Calculated properties

DFT (r2SCAN) predicts that Ce2RhIn8 [P4/mmm] has a compression modulus of 66 GPa. Experimentally, it has a bulk modulus of 71.4 GPa (tetragonal Ho2CoGa8 type, powder, 295 K, high-pressure x-ray diffraction). DFT (r2SCAN) predicts that hexagonal GdBeGa [P6₃/mmc] has a compression modulus of 80 GPa. r2SCAN+rVV10 predicts that trigonal cesium zinc borate fluoride [P321] has a compression modulus of 33 GPa. DFT-PBE predicts that cubic K₂TaSbO₆ [Fm-3m] has a compression modulus of 166 GPa. DFT-PBEsol gives tetragonal ordered Ga₀.₅Al₀.₅P [P-4m2] ((001) biaxial strain, ε = -2%) a compression modulus of 94 GPa. DFT-PBEsol gives tetragonal In₂GaPSb₂ [I-4m2] a compression modulus of 52 GPa. DFT (r2SCAN) gives cubic Ti₃AlGe [Pm-3m] a compression modulus of 97 GPa. DFT-PBEsol gives Sr3PbF8 [Pm-3m] a compression modulus of 75 GPa. r2SCAN+U predicts that tetragonal Ba₂CoNbO₆ [I4/mmm] has a compression modulus of 147 GPa. DFT (r2SCAN) gives cubic gadolinium hexaboride [Pm-3m] a compression modulus of 179 GPa. In the lab, it shows a bulk modulus of 190 GPa (single crystal, 298 K, X-ray compression). PET-OMAD-S (machine-learned potential) predicts that rhombohedral antimony [R-3m] has a compression modulus of 38 GPa. Experimentally, Sb (R-3m) has a bulk modulus of 41.1 GPa (298 K). DFT-PBEsol gives trigonal CoCuAl₃ [P3m1] a compression modulus of 134 GPa. DFT (r2SCAN) predicts that orthorhombic CaLu₄Au₅ [Cmcm] has a compression modulus of 88 GPa. DFT-PBEsol predicts that trigonal Ta₂VCN₂ [P3m1] has a compression modulus of 332 GPa. DFT-PBE predicts that hexagonal ordered Sc₀.₇₅Al₀.₂₅N [P-6m2] has a compression modulus of 165 GPa. DFT-PBEsol gives cubic iron [Fm-3m] (remark: doubtful) a compression modulus of 320 GPa. In experiments on Fe (phase not stated), the bulk modulus is 168 GPa (single crystal, 77 K, from single-crystal elastic constants).